Within r²SCAN, Pt₅Rh (Cmmm) is found to have a μ_Rh of 1.11 Bohr magnetons. NbBO₄ (I4₁/amd) was studied in r²SCAN, where its mean linear expansion coefficient α at 1300 K equals 5.7 ppm/°C. SnSr₂F₈ (C2/m) was studied in r²SCAN, where its average electron effective mass equals 0.77 mₑ. Within r²SCAN+rVV10, C12H11N3OS (P-1) is found to have a closest H–N contact distance of 1.02 Å, a closest C–H contact distance of 1.08 Å, a closest C–N contact distance of 1.29 Å, a nearest-neighbour C–C distance of 1.36 Å, a closest C–O contact distance of 1.36 Å and a closest C–S contact distance of 1.69 Å. SnIn₅Sb₃Te (P1) was studied in r²SCAN, where its atomic volume equals 35.8 Å³/atom. Within r²SCAN+rVV10, In (001)/YSb (100) is found to have an interfacial work of separation of 0.715 J/m2, a shortest distance across the interface of 3.02 Å and a contact potential of -0.165 eV. Ga₂SrBa₃ (Pmc2₁) was studied in r²SCAN, where its calculated E_gap equals 0.00 eV. Within HSE, orthorhombic calcium metagermanate perovskite is found to have a calculated E_gap of 3.91 eV. Ca2MgZn3 (P63/mmc) was studied in r²SCAN, where its nearest-neighbour Zn–Zn distance equals 2.73 Å, its closest Mg–Zn contact distance equals 2.86 Å and its closest Ca–Zn contact distance equals 3.28 Å. Within r²SCAN+rVV10, ScBi₃S₆ (P2₁/m) is found to have an incompressibility of 46 GPa. Within r²SCAN shifted to the HSE06 gap, gold(III) oxide (Fdd2) is found to have a calculated blueshift of the absorption onset from the bandgap of 0.31 eV, an energy at which direct absorption first reaches 10 per micrometre of 3.28 eV, an α_dir(589 nm) of 0.00 per μm and a theoretical maximum power conversion efficiency of a 0.5 μm thick solar cell from direct absorption of 5.6 %. rutile MgF2 (P42/mnm) (+1.5% shear strain between [001] and [110]) was studied in HSE06@PBE, where its calculated E_gap equals 9.34 eV. When unstrained MgF2 (P42/mnm) is measured, the band gap is 12.4 eV (reflectance). Mg2Sb3(BF4)4F9 (P3) was studied in DD-r²SCANH with spin-orbit coupling, where its calculated E_gap equals 9.47 eV. AlGaZnSe₄ (I4̄) was studied in r²SCAN shifted to the HSE06 gap, where its refractive index in the long-wavelength limit equals 2.48, its ε_∞ equals 6.14, its real refractive index (589 nm) equals 2.64, its zero-frequency electronic birefringence Δn(0) equals 0.015, its birefringence Δn at 589 nm equals 0.011 and its energy at which direct absorption first reaches 1 per micrometre equals 2.60 eV. Within r²SCAN shifted to the HSE06 gap, hexagonal strontium aluminate (P6₃) is found to have a n_o(589 nm) of 1.65 and a refractive index at 589 nm for light polarized along c of 1.64. As measured, SrAl2O4 (P21) has a refractive index of 1.649 (at 589 nm, least principal value). Within r²SCAN, ZnCuAg₂Ba₂F₁₄ (C2/c) is found to have an elastic modulus c44 of 18.6 GPa, an elastic modulus c55 of 20.2 GPa, an elastic modulus c66 of 27.8 GPa, an elastic modulus c15 of 0.2 GPa, an elastic modulus c25 of 1.4 GPa and an elastic modulus c35 of -1.1 GPa. ZnCdTe₂ (P4̄m2) was studied in r²SCAN, where its slope of the VB edge energy vs. temperature at T = 300 K in a fixed cell equals 0.13 meV/K, its ZPR_v at fixed lattice constants equals 19 meV and its fixed-lattice ΔE_VBM(300 K) equals 50 meV. SnAuPd₄ (C2/m) was studied in r²SCAN, where its lowest optical-branch frequency at the BZ center (negative for an imaginary mode) equals 93.62 cm⁻¹. Within r²SCAN, Na₃K₂P₃O₁₀ (C2/c) is found to have an elastic modulus c11 of 88.7 GPa, an elastic modulus c12 of 25.0 GPa, an elastic modulus c13 of 20.2 GPa, an elastic modulus c22 of 79.6 GPa, an elastic modulus c23 of 13.6 GPa and an elastic modulus c33 of 97.1 GPa. NiMg₂CaSr (P4/mmm) was studied in r²SCAN, where its μ_Sr equals 0.12 Bohr magnetons and its μ_Ni equals 0.23 Bohr magnetons. Within r²SCAN+U+rVV10, PtMn₂Br₈ (C2/m) is found to have an electron effective mass at 9° from [101] of 15 mₑ and an electron mass transverse to that direction of 12 mₑ. CrF4 (P21/c) was studied in r²SCAN+U+rVV10 (remark: Some of its fitted couplings may be false, so none of these values can be relied on), where its Curie point equals 4.3 K, its mean-field ordering temperature equals 5.4 K, its Curie-Weiss temperature θ_CW equals 5.4 K, its magnon bandwidth equals 2.2 meV, its spin wave stiffness D equals 6.0 meV Å² and its A_ex equals 0.08 pJ/m. Measurements on CrF4 (amorphous) find a Curie-Weiss temperature of -70 K. La₂NI₂F (Ibam) was studied in r²SCAN+rVV10, where its N NQCC (absolute value) equals 0.393 MHz, its highest-frequency N NQR line equals 0.365 MHz, its iodine electric field gradient (V_zz) equals -5.05 ×10²¹ V/m², its iodine electric field gradient (EFG) asymmetry parameter equals 0.41, its I NQCC (absolute value) equals 84.0 MHz and its highest-frequency I NQR line equals 24.4 MHz. Within r²SCAN+rVV10 shifted to the HSE06 gap, InSrBr₂Cl (P2₁/m) is found to have an energy at which direct absorption first reaches 1 per micrometre of 3.68 eV, a calculated blueshift of the absorption onset from the bandgap of 0.14 eV, an energy at which direct absorption first reaches 10 per micrometre of 4.04 eV, an α_dir(589 nm) of 0.00 per μm and a theoretical maximum power conversion efficiency of a 0.5 μm thick solar cell from direct absorption of 0.6 %. Nb3VMn8 (P1) was studied in r²SCAN, where its calculated E_gap equals 0.00 eV. TaSr₃O₆ (P2₁/c) was studied in r²SCAN, where its DOS at E_F equals 0.35 per eV per atom. Within r²SCAN, ZnPdYLa (Amm2) is found to have a Fermi-level DOS projected onto La 5d orbitals (per eV per La atom) of 1.48, a Fermi-level DOS projected onto La 4f orbitals (per eV per La atom) of 0.16, a Fermi-level DOS projected onto Y 4d orbitals (per eV per Y atom) of 1.18, a Fermi-level DOS projected onto Pd 4d orbitals (per eV per Pd atom) of 0.13 and a Fermi-level DOS projected onto Zn 3d orbitals (per eV per Zn atom) of 0.014. VZn₂O₄ (Imma) was studied in r²SCAN+U, where its mean-field ordering temperature equals 42 K, its Curie-Weiss temperature θ_CW equals -44 K, its magnon bandwidth equals 21 meV and its fastest spin-wave speed equals 8.6 km s⁻¹. Within r²SCAN+rVV10, C₁₀H₂₈Cl₄P₄Si (P1̄) is found to have an elastic modulus c44 of 3.9 GPa, an elastic modulus c55 of 9.6 GPa, an elastic modulus c66 of 6.5 GPa, an elastic modulus c14 of -1.3 GPa, an elastic modulus c15 of -0.8 GPa and an elastic modulus c16 of 1.2 GPa. potassium chromate (Pnma) was studied in GGA-PBEsol, where its ε_s equals 8.4. When it is measured, the static permittivity is 7.31. Sc6Ge2SiS3 (C2/m) was studied in r²SCAN, where its elastic modulus c11 equals 188 GPa, its elastic modulus c12 equals 41.6 GPa, its elastic modulus c13 equals 32.2 GPa, its elastic modulus c22 equals 137 GPa, its elastic modulus c23 equals 72.3 GPa and its elastic modulus c33 equals 155 GPa. Within r²SCAN+U, CoSeO₄·H₂O (C2/c) is found to have a highest lattice vibrational frequency of 3405 cm⁻¹, a highest long-wavelength LO phonon frequency ω_LO of 3404 cm⁻¹, an arithmetic mean of the phonon frequencies of 688 cm⁻¹, a Debye temp. (from avg. phonon frequency) of 1319 K, a largest frequency gap in the phonon band structure of 1686 cm⁻¹ and an E_ZPE of 127.9 meV/atom.